DFT results

Formula, Space group, Case, experimental value, Method, Remark, Result
Ga₂AlP₃, "P3m1, trigonal", -, -, r2SCAN, -, ρ_calc 3.52 g/cm³; energy relative to competing phases 2 meV atom⁻¹; cohesive energy (E_coh) 3.83 eV atom⁻¹
YMg3Cu, I4mm, -, -, r2SCAN, -, DOS at the Fermi level 0.61 per eV per atom
Hf₅Cd, "P4/mmm, tetragonal", -, -, HSE06, without LO-TO splitting, highest Γ-point phonon frequency 141 cm^-1
Cd₃SeSTe, "C222₁, orthorhombic", -, -, PBEsol, -, volume 28.8 Å3/atom
Ba₂Sc₂(B₂O₅)(BO₃)₂, "C2/c, monoclinic", "substitutional Zr impurity at the Sc site (Zr_{Sc}), site 4c at 0.25 0.25 0", -, DD-RSH-CAM, further charges may be stable, (1+/1−) thermodynamic transition level above the valence band edge 6.55 eV; (1+/1−) thermodynamic transition level below the conduction band edge 1.10 eV
NaNiF3, Pnma, at 300 K, -, r2SCAN+U, -, frequency below which phonons contribute 50% of κL 67 cm^-1; frequency below which phonons contribute 90% of κL 263 cm^-1
Sr2AuN, Cmcm, -, -, r2SCAN + SOC, "The undoped crystal's own electrons and holes change the coefficient by 10 μV/K or more up to 10²⁰ per cm³ at 300 K, up to 10²⁰ at 600 K and up to 10²¹ at 900 K, and the second set's often at heavier doping and lower temperature too. Those values, of which some even have their sign reversed, hang on the gap, and on giving electrons and holes the same relaxation time. r2SCAN can close a real gap", intrinsic Seebeck coefficient at room temperature with DOS scattering -43 μV K⁻¹; intrinsic Seebeck coefficient at 600 K with DOS scattering -65 μV K⁻¹; intrinsic Seebeck coefficient at 900 K with DOS scattering -89 μV K⁻¹
amorphous Si₃₃.₃₃O₆₆.₆₇ (at.%), -, "interstitial Ag atom (Agᵢ), mean over sites", -, HSE06, this method failed its lab check; a learned potential made the glass; HSE06 spreads holes too much in silica, effective correlation energy U for charge state +1 5.81 eV; effective correlation energy U for charge state 0 1.47 eV
cubic Ir(111)/cubic LaTe(100), -, -, -, r2SCAN+rVV10, -, separation work 2.61 J/m²; minimum distance across the interface d_min 2.72 angstrom; work function difference (Ir minus LaTe) 2.83 eV
SrLaAgIn, "F4̄3m, cubic", -, -, PET-OMAD-S (machine-learned potential), -, bulk modulus 42 GPa
BaLaAuS₃, "Cmcm, orthorhombic", -, -, r2SCAN+rVV10, -, energy above hull (E_hull) 27 meV atom⁻¹; cohesive energy (E_coh) 5.14 eV atom⁻¹; ρ_calc 6.16 g/cm³; formation energy E_f calculated with spin–orbit coupling (SOC) -1.890 eV atom⁻¹
YZrAs, "I4/mmm, tetragonal", -, -, r2SCAN, -, reflectance trough wavelength 490 nm; reflectivity at the bottom of the spectral dip 40 %
BaHfSe3, C2/c, -, -, r2SCAN+rVV10, -, absolute value of eQV_zz/h at the hafnium nucleus 1045 MHz; max. NQR freq. (Hf) 219 MHz
RbLiO, "Pnma, orthorhombic", at 300 K, -, r2SCAN, -, κL 2.5 W/m-K; κL (isotopically pure) 2.6 W/m-K; lattice thermal conductivity at a crystallite size of 100 nm 2.4 W/m-K; thermal diffusivity of the lattice 1.2 mm²/s; CV per unit volume 2.03 MJ/(m³ K); heat-capacity-weighted anharmonic linewidth-to-frequency ratio in percent 4.8
Sr3GaGe3, C2/m, -, -, r2SCAN, -, Bader volume averaged over Sr sites 21.1 Å^3; Bader volume averaged over Ga sites 22.6 Å^3; Bader volume averaged over Ge sites 33.9 Å^3
elpasolite K₂LiInF₆, -, -, -, DD-r2SCANH with spin-orbit coupling, -, calculated VBM–CBM gap 11.54 eV
orthorhombic GeS, Pnma, -, band gap 1.8 eV (300 K), r2SCAN, -, calculated VBM–CBM gap 1.27 eV
Ti2WRh9, R3m, -, -, r2SCAN, -, Vzz(W) -5.06 ×10²¹ V/m²; asymmetry parameter of the electric field gradient at W 0.00
Ti₂MoAu, "P4/mmm, tetragonal", -, -, HSEsol, -, calculated VBM–CBM gap 0.00 eV
GaCrTe₃, "Pnma, orthorhombic", -, -, r2SCAN+rVV10, -, calculated VBM–CBM gap 0.44 eV
Ba₂MoO₅, "P1, triclinic", -, -, r2SCAN, -, distance between the nearest molybdenum and oxygen atoms 1.75 angstrom; distance between the nearest barium and oxygen atoms 2.40 angstrom
InNbF₅, "Imma, orthorhombic", -, -, r2SCAN+rVV10, -, distance between the nearest niobium and fluorine atoms 1.94 angstrom; distance between the nearest indium and fluorine atoms 2.49 angstrom
vanadium pentoxide, "P2₁/m, monoclinic", -, "V2O5 (Pmmn): smallest direct gap 2.3 eV (powder, diffuse reflectance)", r2SCAN+U+rVV10, -, calculated minimum direct band gap 2.64 eV
Pd₃Pt₃Sn₂, "Pmmm, orthorhombic", -, -, r2SCAN, -, real part of the relative permittivity at 633 nm -3.3; Im(ε) at 633 nm 40